Simulation summary

Measurements on LiRhGa2 (Fm-3m) find a band gap of 0 eV (a metal, no gap). According to r²SCAN, LiRhGa2 (Fm-3m) has a computed VBM–CBM gap of 0.00 eV. At the HSE06 level, NiAgCu2 (P4mm) shows a computed VBM–CBM gap of 0.00 eV. According to r2SCAN+rVV10, Tl3YS3 (P21/m) has a computed VBM–CBM gap of 1.22 eV. Measurements on unstrained Pt (Fm-3m) find a band gap of 0 eV (a metal, no gap). At the HISS level, Pt (Fm-3m) (+2% uniaxial strain along [001]) shows a computed VBM–CBM gap of 0.00 eV.